{"compound": "Bi2TeSe2", "space_group": "P-3m1", "method": "r2SCAN+rVV10", "mean atomic volume [A^3/atom]": 32, "measured": "Bi2TeSe2 (R-3m): volume 29.43 Å³/atom (diffraction)"}
{"compound": "Ni5Sr", "space_group": "Cmcm", "method": "r2SCAN", "mean atomic volume [A^3/atom]": 15}
{"compound": "MgNi4Be3", "space_group": "P4/mmm", "method": "r2SCAN", "mean atomic volume [A^3/atom]": 10}
{"compound": "Al3NaTe5", "space_group": "P1", "method": "HSEsol", "mean atomic volume [A^3/atom]": 32}
{"compound": "La3RhTe4", "space_group": "R3m", "method": "PBE", "mean atomic volume [A^3/atom]": 36}
{"compound": "AgI3", "space_group": "Cm", "method": "r2SCAN+rVV10", "mean atomic volume [A^3/atom]": 36}
{"compound": "CdAuSn", "space_group": "P63/mmc", "method": "MACE-MPA-0 (machine-learned potential)", "mean atomic volume [A^3/atom]": 23}
{"compound": "indium monophosphide (InP)", "system": "-1.5% axial strain in the [001] direction", "method": "PET-OMat-S (machine-learned potential)", "mean atomic volume [A^3/atom]": 26, "measured": "unstrained InP (F-43m): volume 25.41 Å³/atom (diffraction)"}
{"compound": "thallium bismuth diselenide (TlBiSe2)", "space_group": "P3m1", "method": "r2SCAN+rVV10", "mean atomic volume [A^3/atom]": 30}
{"compound": "RuGdCa2O6", "space_group": "C2/m", "method": "r2SCAN", "mean atomic volume [A^3/atom]": 13}
{"compound": "Cs3NiO6", "space_group": "C2/c", "method": "r2SCAN+U", "mean atomic volume [A^3/atom]": 23}
{"compound": "dialuminum trisulfide (Al2S3)", "space_group": "R-3c", "method": "LDA", "mean atomic volume [A^3/atom]": 17}